Simulation summary

r2SCAN+U gives V2MgCuO6 (C2) a volume of 10.8 A^3/atom.

r2SCAN+rVV10 predicts that Ba4AsNI2 (P2/m) has a volume of 36.4 A^3/atom.

DFT-PBEsol gives TiNb2TaC4 (P2/m) a volume of 10.7 A^3/atom.

DFT (LDA) predicts that In4Sn (C2/m) has a volume of 25.1 A^3/atom.

DFT-r2SCAN predicts that ordered Mg0.25Hg0.75S (R3m) ((0001) plane strained biaxially by +0.8%) has a volume of 25.4 A^3/atom.

PET-MAD-S 1.6 (machine-learned potential) predicts that LuYN2 (P-3m1) has a volume of 13.9 A^3/atom.

DFT-r2SCAN gives AlCr (Fd-3m) a volume of 13.8 A^3/atom.

r2SCAN+U predicts that CrAuF6 (R-3) has a volume of 12.5 A^3/atom.

DFT-HSE06 predicts that ordered Mo0.5W0.5O3 (Pma2) has a volume of 14.0 A^3/atom.

DFT-r2SCAN gives Na2GeOS2 (Cmc21) a volume of 20.8 A^3/atom.

DFT-r2SCAN predicts that Gd6C3Cl5 (C2/m) has a volume of 22.1 A^3/atom. As measured, it has a volume of 22.19 Å³/atom (diffraction).

r2SCAN+U gives ULiCsBr6 (P-31c) a volume of 40.7 A^3/atom.

DFT-HSE06 gives Cu2SrS2 (P-3m1) a volume of 18.9 A^3/atom.

DFT-r2SCAN predicts that CaPd4ZnSn2 (R-3m) has a volume of 18.3 A^3/atom.

DFT-r2SCAN gives Na3Nd2YS6 (C2/m) a volume of 23.9 A^3/atom.

DFT-r2SCAN predicts that AuPtMgBa2 (P4/nmm) has a volume of 31.8 A^3/atom.